Calculated properties

| crystal | symmetry | case | method | remark | result | lab value |
|---|---|---|---|---|---|---|
| Sr2CoTaO6 | Fm-3m | Ta vacancy | r²SCAN with HSE06 band edges | - | unpaired electrons (charge 0) 1; unpaired electrons (charge -2) 3; unpaired electrons (charge -3) 2; unpaired electrons (charge -4) 1; unpaired electrons (charge -5) 0.00 | - |
| CuGeSiP3 | Cm | - | Boltzmann equation in the hybrid HSE06 | - | share of the lattice thermal conductivity that is tunnelling between modes at 300 K by the Boltzmann equation in HSE06 0.00 %; ratio of the lattice thermal conductivity in HSE06 at 300 K in the best direction to that in the worst 1.6; lattice thermal conductivity in HSE06 at 300 K in the worst direction 20.72 W/(m K); mean width of the phonons, as a share of their frequency, in HSE06 at 300 K 0.8 %; mean lattice thermal conductivity at 300 K by the Boltzmann equation in HSE06 26.08 W/(m K) | - |
| CaBi2S4 | Pnma | - | r²SCAN+rVV10 | - | rms displacement along one axis at 298 K (Ca) 0.115 Å; rms displacement along one axis at 298 K (Bi) 0.113 Å; rms displacement along one axis at 298 K (S) 0.110 Å | - |
| SnNa2Cs3P3 | Cmce | - | r²SCAN+rVV10 | - | band centre from the valence band top (filled shells, P 3p) -1.10 eV | - |
| BiYLa | P4/nmm | - | HSE06 hybrid DFT | - | calculated band gap 0.00 eV | - |
| β-boric oxide | Cmc21 | compare: structure | RPBE | - | volume in RPBE 7.84 Å³ per atom; formation energy in RPBE -2.164 eV per atom | B2O3 (P3121): volume = 9.05 Å³/atom (diffraction); B2O3 (phase not stated): formation enthalpy = -1273 kJ/mol (298 K) |
| AlPt5P | P4/mmm | - | r²SCAN+SOC | The undoped crystal's own electrons and holes change the coefficient by 10 μV/K or more up to 10²⁰ per cm³ at 300 K, up to 10²¹ at 600 K and up to 10²¹ at 900 K, and the second set's often at heavier doping and lower temperature too. Those values, of which some even have their sign reversed, hang on the overlap, and on giving electrons and holes the same relaxation time. r2SCAN can close a real gap. HSE06 gives these bands no gap | undoped conductivity over relaxation time (a, 300 K) 150 ×10¹⁸ per Ω m s; undoped conductivity over relaxation time (a, 600 K) 150 ×10¹⁸ per Ω m s; undoped conductivity over relaxation time (a, 900 K) 160 ×10¹⁸ per Ω m s; undoped conductivity over relaxation time (c, 300 K) 220 ×10¹⁸ per Ω m s; undoped conductivity over relaxation time (c, 600 K) 220 ×10¹⁸ per Ω m s; undoped conductivity over relaxation time (c, 900 K) 220 ×10¹⁸ per Ω m s | - |
| Ni3B on top of 4H-SiC(0001) | - | - | r2SCAN meta-GGA | - | interface energy 1.38 J/m² | - |
| Zr6Cs4BBr17 | P-421m | - | r²SCAN+rVV10 | - | quadrupole coupling size (B) 0.065 MHz; highest NQR line (B) 0.033 MHz | - |
| GaMgCa | Pnma | - | r2SCAN meta-GGA | - | formation energy -0.39 eV/atom | - |
| GaInCuAgTe4 | I-4 | - | AMSET without the carriers' screening of phonons (r²SCAN's bands fitted to HSE06's, with spin-orbit coupling) | - | mobility of holes at 600 K by AMSET 78 cm²/(V s); Seebeck coefficient with 10¹⁹ holes per cm³ at 600 K by AMSET 342 μV/K; mobility of holes at 600 K by AMSET along the second-best axis 75 cm²/(V s); rate at which polar phonons scatter holes in the pure crystal at 600 K 44.2 per ps; share of polar phonons in the pure crystal's scattering of holes at 600 K 90 %; conductivity with 10¹⁹ holes per cm³ at 600 K by AMSET 94 S/cm | - |
| Sc2YS3 | P-3m1 | - | r2SCAN meta-GGA | - | magnetic moment 0.00 μB/atom | - |
| Cu7Ni5 | Cmmm | - | r2SCAN meta-GGA | - | states at the Fermi level 0.67 per eV per atom | - |
| AlK3Se3 | P21/c | - | r²SCAN+rVV10 shifted to the HSE06 gap | - | onset of direct absorption at 1 per μm 3.88 eV; calculated onset above band gap 0.36 eV; onset of direct absorption at 10 per μm 4.60 eV; direct absorption at 589 nm 0.00 per μm; efficiency of an ideal solar cell 0.5 μm thick by direct absorption 0.2 % | - |
| K2BiHgO4 | C2 | - | r2SCAN meta-GGA | - | electron mass (at 3° from the normal to the ab plane) 0.67 m_e; electron mass (along b) 1.5 m_e; electron mass (at 3° from a) 2.2 m_e | - |
| TlV5S10 | Cm | - | r2SCAN meta-GGA | - | calculated band gap 0.10 eV | - |
| CrS2 | R3m | - | r²SCAN+rVV10 | - | layer thickness between outermost nuclei 2.91 Å; layer strain when freed -0.2 %; layer spacing in the crystal 6.05 Å; shortest contact between layers 3.61 Å | - |
| TmDy2K3O6 | C2/m | - | r2SCAN meta-GGA | - | electron density of states mass 1.5 m_e; effective density of conduction states at 300 K 4.5e+19 per cm³; distance to the next conduction band 0.76 eV | - |
| PtLuP | P-6m2 | - | r2SCAN meta-GGA | - | mean interband ε2 from 800 to 2500 nm 13 | - |
| CdCu2GeTeS3 | Cm | at a temperature of 300 K | r2SCAN meta-GGA | - | frequency below which heat is carried (50%) 29 cm-1; frequency below which heat is carried (90%) 57 cm-1 | - |
| V3TiN4 | Pm-3m | - | r2SCAN meta-GGA | - | colour CIELAB (L*) 79; colour CIELAB (a*) 2; colour CIELAB (b*) 10; colour CIELAB (C*) 10 | - |
| Mg2HgCdS4 | R3m | temperature: 300 | Boltzmann equation in PET-MAD, on a structure that the potential relaxed and DFT didn't | - | share of the lattice thermal conductivity that is tunnelling between modes at 300 K by the Boltzmann equation in a learned potential 3.85 %; share of the heat-carrying phonons' scattering that is by four-phonon collisions at 300 K by the Boltzmann equation in a learned potential 17.3 %; free path beyond which half of the heat is carried at 300 K by the Boltzmann equation in a learned potential 13.2 nm; lattice thermal conductivity along a at 300 K by the Boltzmann equation in a learned potential 4.84 W/(m K); lattice thermal conductivity along b at 300 K by the Boltzmann equation in a learned potential 4.84 W/(m K); lattice thermal conductivity along c at 300 K by the Boltzmann equation in a learned potential 0.83 W/(m K) | - |
| sodium phosphate dibasic (Na2HPO4) | P21/c | holes in the valence band | r²SCAN+SOC | The holes are so heavy that they may hop rather than move in bands, which the calculation assumes | highest power factor over relaxation time (300 K) 6.1 ×10¹⁰ W/(m K² s); highest power factor over relaxation time (600 K) 5.1 ×10¹⁰ W/(m K² s); highest power factor over relaxation time (900 K) 4.5 ×10¹⁰ W/(m K² s) | - |
| A-type lanthanum(III) oxide | - | H interstitial complexed with a vacancy on the O sublattice | HSE06 hybrid DFT | - | net spin moment (charge +3) 0 μB; net spin moment (charge -3) 2 μB | - |